Calculated properties

1. orthorhombic K2TeS2 [Cmc2_1, orthorhombic]: r2SCAN+rVV10 mean atomic volume 29 Å3/atom
2. monoclinic Zn3Sn2SiP6 [C2, monoclinic]: r2SCAN+rVV10 mean atomic volume 21 Å3/atom
3. orthorhombic intermetallic Nb3MoGa [Imma, orthorhombic]: DFT (r2SCAN) mean atomic volume 17 Å3/atom
4. cubic strontium yttrium niobium oxide Sr2YNbO6 [Fm-3m, cubic]: DFT (r2SCAN) mean atomic volume 15 Å3/atom [experiment: Sr2YNbO6 (P21/c): volume = 14.05 Å³/atom (293 K, diffraction)]